Simulation summary

compound	symmetry	measured	theory	shear modulus G [GPa]	Young's modulus E [GPa]
Ce2Pt3Al5	Cmc21	-	r2SCAN	49	128
magnesium bismuthide (Mg3Bi2)	Ia-3	Mg3Bi2 (P-3m1): shear modulus 13.4 GPa (resonant ultrasound spectroscopy), Young's modulus 36 GPa (by resonant ultrasound spectroscopy)	r2SCAN	18	47